Simulation summary

Calculations on Cs2MnZrSe4 (space group Fddd) with r2SCAN+rVV10 yield a quadrupole coupling size (Mn) of 24.3 MHz, a highest NQR line (Mn) of 7.30 MHz, a field gradient Vzz (Zr) of -4.14 ×10²¹ V/m², a field gradient's asymmetry (Zr) of 0.53, a quadrupole coupling size (Zr) of 17.6 MHz and a highest NQR line (Zr) of 5.04 MHz.
With HSE06 hybrid DFT, we obtain for interstitial Ag in amorphous TiO2 (mean over sites) (remark: this method failed its lab check; a learned potential made the glass; the carrier often lies away from the defect) a transition level above valence band (+1/0) of 3.61 eV, a transition level below conduction band (+1/0) of 0.63 eV, a transition level above valence band (0/-1) of 3.58 eV, a transition level below conduction band (0/-1) of 0.66 eV, a transition level above valence band (+1/-1) of 3.60 eV and a transition level below conduction band (+1/-1) of 0.64 eV.
With r2SCAN meta-GGA, we obtain for CaLa2Al2 (space group Cmmm, No. 65) a field gradient Vzz (Ca) of -3.22 ×10²¹ V/m², a field gradient's asymmetry (Ca) of 0.03, a quadrupole coupling size (Ca) of 3.18 MHz, a highest NQR line (Ca) of 0.681 MHz, a field gradient Vzz (La) of 6.57 ×10²¹ V/m² and a field gradient's asymmetry (La) of 0.12.
With r2SCAN meta-GGA, we obtain for SrCu2O4 (space group I4_1/a, No. 88) an energy above hull of 0.0 meV/atom, a cohesive energy of 4.46 eV/atom and a density of 5.52 g/cm³.
With r2SCAN meta-GGA, we obtain for ordered Mg0.5Cd0.5S (space group Cm, No. 8) a volume of 23.9 Å³/atom.
Calculations on K2Si4O9 (space group P6_3/m, No. 176) with vdW-DF3-opt2 yield a calculated least direct gap of 5.04 eV.
With HSE06 hybrid DFT, we obtain for Sr2YbNbO6 (space group P21/c) a volume of 13.8 Å³/atom. In the lab, it shows a volume of 13.83 Å³/atom (295 K, diffraction).
Calculations on hole carriers in ZnO (space group P6_3mc, No. 186) with HSE06 with spin–orbit coupling yield a Seebeck coefficient at 600 K (doping 1e+18 per cm³) of 744 μV/K, a Seebeck coefficient at 600 K (doping 1e+19 per cm³) of 546 μV/K, a Seebeck coefficient at 600 K (doping 1e+20 per cm³) of 349 μV/K and a Seebeck coefficient at 600 K (doping 1e+21 per cm³) of 163 μV/K.
With HSE12+SOC, we obtain for the (100) surface of ZrTiAg (space group I4mm, No. 107) (9.3 Å film) (remark: doubtful: it includes the strain energy of another functional's geometry) a surface energy of 1.98 J/m2.
With r2SCAN meta-GGA, we obtain for Ta3VRu (space group C2/m) an elastic constant (C44) of 73.8 GPa, an elastic constant (C55) of 80.6 GPa, an elastic constant (C66) of 87.3 GPa, an elastic constant (C15) of -0.1 GPa, an elastic constant (C25) of 4.9 GPa and an elastic constant (C35) of 5.9 GPa.
With r2SCAN meta-GGA, we obtain for Ni2FeGa (space group Fm-3m, No. 225) an interband ε2 (3 eV) of 10 and an interband ε2 (5 eV) of 6.8.
Calculations on Mg4NiRh5 (space group P4/mmm, No. 123) with r2SCAN with spin–orbit coupling yield a spin magnetisation of 0.18 T.
With r2SCAN+U+rVV10 shifted to the HSE06 gap, we obtain for RbPbVBr6 (space group C2, No. 5) a refractive index at 589 nm (nearly perpendicular to the ab plane) of 1.93, a refractive index at 589 nm (along b) of 2.23 and a refractive index at 589 nm (at 4° from a) of 2.24.
With r2SCAN meta-GGA, we obtain for the (101) surface of Be2SnSiAs4 (space group I-4, No. 82) (outermost layer Be, subsurface As and Sn, from the bulk band edges) a surface electron affinity of 4.16 eV.
With r2SCAN meta-GGA, we obtain for EuAu2Al2 (space group P4/nmm, No. 129) a volume of 20.6 Å³/atom.
Calculations on CsPbNbS4 (space group P21/m) with r2SCAN with spin–orbit coupling yield a valence spin splitting of 0.00 meV, a valence spin splitting coefficient α of 0.00 eV Å, a conduction spin splitting of 0.00 meV and a conduction spin splitting coefficient α of 0.00 eV Å.
With r2SCAN meta-GGA, we obtain for BaScGa (space group P4/nmm, No. 129) a quadrupole coupling size (Sc) of 14.0 MHz, a highest NQR line (Sc) of 2.99 MHz, a field gradient Vzz (Ga) of 4.73 ×10²¹ V/m², a field gradient's asymmetry (Ga) of 0.00, a quadrupole coupling size (Ga) of 19.5 MHz and a highest NQR line (Ga) of 9.77 MHz.
With r2SCAN with HSE06 band edges, we obtain for a substitutional N impurity at the Se site in Cu2MgSiSe4 (space group Pmn2_1, No. 31) (site 2a at 0 0.7 0.34, in the growth that favours it most) (remark: further charges may be stable) a formation energy with Fermi level in mid gap of 2.04 eV.
Calculations on Ga5C3N (space group P6_3mc, No. 186) with r2SCAN meta-GGA yield an elastic constant C13 of 59.10 GPa, an elastic constant C33 of 282.1 GPa, an elastic constant C44 of 89.86 GPa, a Poisson's ratio (Hill average) of 0.224, a longitudinal speed of sound in a polycrystal of 6.986 km/s and a transverse speed of sound in a polycrystal of 4.167 km/s.
Calculations on MgAlSiOx glass (Mg:Al:Si = 36:33:31) with r2SCAN with HSE06's shift (remark: a learned potential made the glass) yield a calculated Tauc gap of 5.722 eV and a refractive index at 633 nm of 1.622.
With HSE06 with spin–orbit coupling, we obtain for electrons in Na3RhH6 (space group Pnma) a highest power factor over relaxation time (300 K) of 7.1 ×10¹⁰ W/(m K² s), a highest power factor over relaxation time (600 K) of 20 ×10¹⁰ W/(m K² s) and a highest power factor over relaxation time (900 K) of 32 ×10¹⁰ W/(m K² s).
With r2SCAN meta-GGA, we obtain for Hf3Rh2Al3 (space group P-62m) a states at the Fermi level per eV per atom of its element (Hf 5d) of 0.48, a states at the Fermi level per eV per atom of its element (Rh 4d) of 0.30 and a states at the Fermi level per eV per atom of its element (Al 3p) of 0.25.
Calculations on Sc5SiS4 (space group I4/m, No. 87) with r2SCAN meta-GGA yield a ratio of the second-greatest to the greatest of the three principal plasma energies of 0.86, a share of sunlight that a flat surface absorbs of 50 %, a transmittance of daylight through a film 200 nm thick of 0.00 %, a plasmonic quality −ε1/ε2 at 555 nm of 0.00, a reflectance at 555 nm of 32 % and a contrast of the reflectance between polarisations at 555 nm of 2 points.
Calculations on MgAg4Au (space group C2/m, No. 12) with r2SCAN meta-GGA yield an electrons per atom (filled shells, Ag 4d) of 9.9, a band centre from the Fermi level (filled shells, Ag 4d) of -4.97 eV, an electrons per atom (filled shells, Au 5d) of 9.8 and a band centre from the Fermi level (filled shells, Au 5d) of -4.55 eV.